Computed values

formula  space group  system  method  result  experimental value
AlB2-type scandium diboride (ScB2)  P6/mmm, No. 191  -  PBEsol  frequency of the lowest Γ-point optical mode (negative values denote imaginary frequencies) 427.5 cm-1; direction-averaged CLTE at 300 K 5.654 10⁻⁶/K; α⊥c(300 K) 4.321 10⁻⁶/K; αc at 300 K 8.320 10⁻⁶/K; mode-averaged Grüneisen parameter at T = 300 K 1.240; constant-pressure heat capacity at 300 K 48.87 J/(mol K)  linear thermal expansion coefficient 7.1 10⁻⁶/K (293 to 873 K, average over directions), linear thermal expansion coefficient 7.6 10⁻⁶/K (AlB2 type, along c, 293 to 873 K, X-ray diffraction)
CaAuSb  F-43m  -  PBEsol  frequency of the lowest Γ-point optical mode (negative values denote imaginary frequencies) 105.2 cm-1; direction-averaged CLTE at 300 K 15.82 10⁻⁶/K; mode-averaged Grüneisen parameter at T = 300 K 1.958; constant-pressure heat capacity at 300 K 74.34 J/(mol K); entropy S at T = 298.15 K 124.95 J/(mol K)  -
Cd2BeSe3  I-4m2, No. 119  -  PBEsol  frequency of the lowest Γ-point optical mode (negative values denote imaginary frequencies) 35.57 cm-1; direction-averaged CLTE at 300 K 5.858 10⁻⁶/K; mode-averaged Grüneisen parameter at T = 300 K 0.649; constant-pressure heat capacity at 300 K 138.78 J/(mol K); entropy S at T = 298.15 K 218.10 J/(mol K)  -
pyrite-type copper diselenide (CuSe2)  -  -  PET-OMAD-S (machine-learned potential)  frequency of the lowest Γ-point optical mode (negative values denote imaginary frequencies) 70.89 cm-1; direction-averaged CLTE at 300 K 12.47 10⁻⁶/K; mode-averaged Grüneisen parameter at T = 300 K 1.318; constant-pressure heat capacity at 300 K 73.23 J/(mol K); entropy S at T = 298.15 K 118.02 J/(mol K)  -
defect chalcopyrite HgAl2S4  -  -  PBEsol  frequency of the lowest Γ-point optical mode (negative values denote imaginary frequencies) 65.66 cm-1; direction-averaged CLTE at 300 K 7.765 10⁻⁶/K; mode-averaged Grüneisen parameter at T = 300 K 0.584; constant-pressure heat capacity at 300 K 152.25 J/(mol K); entropy S at T = 298.15 K 202.51 J/(mol K)  -
ZrHg3  Pm-3m, No. 221  -  PET-OMAD-S (machine-learned potential)  frequency of the lowest Γ-point optical mode (negative values denote imaginary frequencies) 58.37 cm-1; direction-averaged CLTE at 300 K 15.77 10⁻⁶/K; mode-averaged Grüneisen parameter at T = 300 K 2.452; constant-pressure heat capacity at 300 K 101.64 J/(mol K); entropy S at T = 298.15 K 203.12 J/(mol K)  -
D022 NbPd3  I4/mmm, No. 139  -  PBEsol  frequency of the lowest Γ-point optical mode (negative values denote imaginary frequencies) 154.9 cm-1; direction-averaged CLTE at 300 K 8.883 10⁻⁶/K; α⊥c(300 K) 8.288 10⁻⁶/K; αc at 300 K 10.07 10⁻⁶/K; mode-averaged Grüneisen parameter at T = 300 K 2.283; constant-pressure heat capacity at 300 K 98.08 J/(mol K)  -
cubic perovskite barium tin oxide (BaSnO3)  -  P = 10 GPa  PBEsol  frequency of the lowest Γ-point optical mode (negative values denote imaginary frequencies) 144.6 cm-1; direction-averaged CLTE at 300 K 6.505 10⁻⁶/K; mode-averaged Grüneisen parameter at T = 300 K 1.539; constant-pressure heat capacity at 300 K 102.15 J/(mol K); entropy S at T = 298.15 K 116.60 J/(mol K)  BaSnO3 (cubic, Pm-3m) at ambient pressure: linear thermal expansion coefficient 9.3 10⁻⁶/K (ceramic, 300 to 1773 K, about 95% dense, dilatometry)
Cd2ZnTe3  I-4m2, No. 119  -  PET-OMAD-S (machine-learned potential)  frequency of the lowest Γ-point optical mode (negative values denote imaginary frequencies) 37.83 cm-1; direction-averaged CLTE at 300 K 4.928 10⁻⁶/K; mode-averaged Grüneisen parameter at T = 300 K 0.500; constant-pressure heat capacity at 300 K 145.86 J/(mol K); entropy S at T = 298.15 K 271.20 J/(mol K)  -
calcite lutetium borate (LuBO3)  -  -  PET-OMAD-S (machine-learned potential)  frequency of the lowest Γ-point optical mode (negative values denote imaginary frequencies) 86.90 cm-1; direction-averaged CLTE at 300 K 10.38 10⁻⁶/K; mode-averaged Grüneisen parameter at T = 300 K 1.334; constant-pressure heat capacity at 300 K 88.35 J/(mol K); entropy S at T = 298.15 K 110.05 J/(mol K)  linear thermal expansion coefficient 11.69 10⁻⁶/K (along c, 293 K, high-temperature powder XRD)
Pt2Ga3  P-3m1  -  PBEsol  frequency of the lowest Γ-point optical mode (negative values denote imaginary frequencies) 85.85 cm-1; direction-averaged CLTE at 300 K 11.86 10⁻⁶/K; mode-averaged Grüneisen parameter at T = 300 K 2.203; constant-pressure heat capacity at 300 K 123.50 J/(mol K); entropy S at T = 298.15 K 198.35 J/(mol K)  -
Ir3Ag  P4/mmm, No. 123  -  PBEsol  frequency of the lowest Γ-point optical mode (negative values denote imaginary frequencies) 99.75 cm-1; direction-averaged CLTE at 300 K 7.507 10⁻⁶/K; mode-averaged Grüneisen parameter at T = 300 K 2.229; constant-pressure heat capacity at 300 K 99.20 J/(mol K); entropy S at T = 298.15 K 142.88 J/(mol K)  -
delafossite copper gallium oxide (CuGaO2)  -  P = 20 GPa  PBEsol  frequency of the lowest Γ-point optical mode (negative values denote imaginary frequencies) 122.8 cm-1; direction-averaged CLTE at 300 K 4.033 10⁻⁶/K; α⊥c(300 K) 6.409 10⁻⁶/K; mode-averaged Grüneisen parameter at T = 300 K 0.930; constant-pressure heat capacity at 300 K 73.40 J/(mol K); entropy S at T = 298.15 K 75.36 J/(mol K)  CuGaO2 (R-3m) at ambient pressure: standard entropy 83.3 J/(mol K) (298 K)
MgZn2Se2Te  P3m1  -  PET-OMAD-S (machine-learned potential)  frequency of the lowest Γ-point optical mode (negative values denote imaginary frequencies) 37.60 cm-1; direction-averaged CLTE at 300 K 7.356 10⁻⁶/K; mode-averaged Grüneisen parameter at T = 300 K 0.733; constant-pressure heat capacity at 300 K 142.32 J/(mol K); entropy S at T = 298.15 K 224.88 J/(mol K)  -
WAs  I41md  -  PBEsol  frequency of the lowest Γ-point optical mode (negative values denote imaginary frequencies) 100.7 cm-1; direction-averaged CLTE at 300 K 6.160 10⁻⁶/K; mode-averaged Grüneisen parameter at T = 300 K 1.657; constant-pressure heat capacity at 300 K 47.76 J/(mol K); entropy S at T = 298.15 K 65.02 J/(mol K)  -
alpha-lithia (Li2O)  -  -  LDA  frequency of the lowest Γ-point optical mode (negative values denote imaginary frequencies) 480.7 cm-1; direction-averaged CLTE at 300 K 17.62 10⁻⁶/K; mode-averaged Grüneisen parameter at T = 300 K 1.353; constant-pressure heat capacity at 300 K 51.63 J/(mol K); entropy S at T = 298.15 K 33.87 J/(mol K)  linear thermal expansion coefficient 33.6 10⁻⁶/K (300 to 1280 K, mean linear coefficient), heat capacity 13 cal/(mol K) (298 K), standard entropy 37.57 J/(mol K) (298 K)